CaYRh2Ga (Imm2, no. 44) | r2SCAN | reflectance (450 nm) 46 % | reflectance (550 nm) 45 % | reflectance (633 nm) 51 % | reflectance (650 nm) 51 %
Ca2NiRhSi2 (P-4m2, no. 115) | r2SCAN | plasma frequency 3.82 eV | rms Fermi velocity 4.29 ×10⁵ m/s | resistivity times mean free path 15.4 ×10⁻¹⁶ Ω m² | lowest plasma frequency 3.09 eV | highest plasma frequency 4.13 eV | resistivity times mean free path along best axis 12.9 ×10⁻¹⁶ Ω m²
ZnCo2O4 (Fd-3m, no. 227) | r2SCAN+rVV10 | density 6.31 g/cm³ | cohesive energy 4.81 eV/atom
Cu2Ge (Fm-3m, no. 225) | PBEsol | lowest optical phonon at the zone centre (negative if imaginary) 149.6 cm⁻¹
La2Fe2Al2C (C2/m, no. 12), (001) biaxial strain, ε_∥ = +1.6%, ε_⊥ = 0 | SevenNet-l3i5 (machine-learned potential) | lowest optical phonon at the zone centre (negative if imaginary) 85.82 cm⁻¹
Ni3Zn2 (R-3m, no. 166) | r2SCAN | absorption of a small sphere in water (400 to 700 nm) 22 μm²/μm³ | absorption of a small sphere in water (700 to 1350 nm) 6.1 μm²/μm³
LaTiSbO6 (P-31c) | r2SCAN | mean electron effective mass 1.70 electron masses
ordered Ta2W0.5Mo0.5 (P4/mmm, no. 123) | r2SCAN | states at the Fermi level 0.90 per eV per atom
MnPtCl6 (C2) | HSE06 | sizes of the largest moments within atomic spheres (Mn) 4.48 μB
(100) Mg2ZrO4 surface (C2/m, no. 12), O-terminated, with Mg beneath, from the bulk band edges | r2SCAN | surface electron affinity 2.0 eV
Y3CoAl3Si2 (P-62m, no. 189) | r2SCAN | reflectance (450 nm) 51 % | reflectance (550 nm) 51 % | reflectance (633 nm) 50 % | reflectance (650 nm) 51 %
CdGa4ON4 (R3m) | r2SCAN | volume 12 Å³ per atom
AgCoIrO6 (P-31c, no. 163) | r2SCAN+U | volume 11 Å³ per atom
KAgCl4 (C2/c, no. 15) | r2SCAN+rVV10 | electron mass (at 12° from a) 4.5 m_e | electron mass (along b) 14 m_e | electron mass (at 12° from the normal to the ab plane) 16 m_e
Bi2Mg4O9 (P-3c1, no. 165) | r2SCAN | formation energy -2.0 eV per atom
(10-10) Na3InCl6 surface (P-31c, no. 163), terminated by a half layer of Na, with 2 Cl beneath | r2SCAN+rVV10 | outer atoms move out from slab middle (Na) -0.28 Å
PbFI/PdSe2 heterobilayer | r2SCAN+rVV10 with HSE06 band edges | electron barrier from the lower sheet into the upper -0.508 eV
Li8GeO6 (P6_3cm, no. 185) | r2SCAN | strongest infrared line 484 cm-1 | strongest infrared line's intensity 1645 km/mol | total infrared intensity 6864 km/mol | highest polar longitudinal frequency 820 cm-1
Zr3PtSe8 (P-3m1, no. 164), pressurized to 1.5 GPa | r2SCAN+D3(BJ) | lowest optical phonon at the zone centre (negative if imaginary) 21.86 cm⁻¹
Mg2In3TiS8 (R-3m, no. 166) | r2SCAN | site moments (Ti) 0.80 μB
AgAuSe (Cmcm) | r2SCAN | r2SCAN gap without the coupling 0.65 eV
MgCN2 (R-3m), (01-12) surface, ending in N over MgC, from the bulk band edges | r2SCAN | surface ionization energy 5.6 eV
GaSbAs (62.2% As) (F-43m, no. 216), random substitutional alloy | HSE06 | calculated band gap with spin-orbit coupling 0.81 eV | calculated gap bowing 1.16 eV
Zr3N4 (C2/m, no. 12) | r2SCAN | density 5.754 g/cm³ | mean distance to the nearest neighbour 2.172 Å | lattice constant a 10.70 Å | lattice constant b 3.243 Å | lattice constant c 5.702 Å | β of the conventional cell 105.9 ° [expt.: Zr3N4 (cubic (c-Zr3N4), I-43d): density 7.15 g/cm³]
La2AgSi (Amm2, no. 38) | r2SCAN | interband ε2 (0.5 eV) 30 | interband ε2 (0.75 eV) 39 | interband ε2 (1 eV) 30 | interband ε2 (1.25 eV) 24 | interband ε2 (1.5 eV) 22 | interband ε2 (2 eV) 18
MgLaPdSi2 (I-4m2, no. 119) | WC | calculated band gap 0.0 eV
triclinic WO3 (P-1, no. 2) | r2SCAN | volume 13 Å³ per atom [expt.: volume 13.19 Å³/atom (diffraction)]
scheelite-type ScVO4 (I4_1/a, no. 88), conduction electrons | r2SCAN + SOC | highest power factor over relaxation time (300 K) 23 ×10¹⁰ W/(m K² s) | highest power factor over relaxation time (600 K) 35 ×10¹⁰ W/(m K² s) | highest power factor over relaxation time (900 K) 36 ×10¹⁰ W/(m K² s)
BS2F3 (C2/c), electrons | r2SCAN + SOC | highest power factor over relaxation time (300 K) 14 ×10¹⁰ W/(m K² s) | highest power factor over relaxation time (600 K) 27 ×10¹⁰ W/(m K² s) | highest power factor over relaxation time (900 K) 32 ×10¹⁰ W/(m K² s)
CoBe5 (F-43m, no. 216) | r2SCAN | mean Bader basin volume (Co) 19.2 Å³ | mean Bader basin volume (Be) 2.4 Å³
AlVMoO6 (P4_2nm, no. 102) | r2SCAN+U | largest spin moment within a sphere 0.82 μB | mean spin splitting in the top 1 eV of filled states 0.035 eV | mean spin splitting in the bottom 1 eV of empty states 0.044 eV | best other order less best altermagnet 2.4 meV per magnetic atom
MnRe2O8 (C2/m, no. 12) | r2SCAN + SOC | magnetic anisotropy constant 0.13 MJ/m³ | magnetic anisotropy energy 0.13 meV per magnetic atom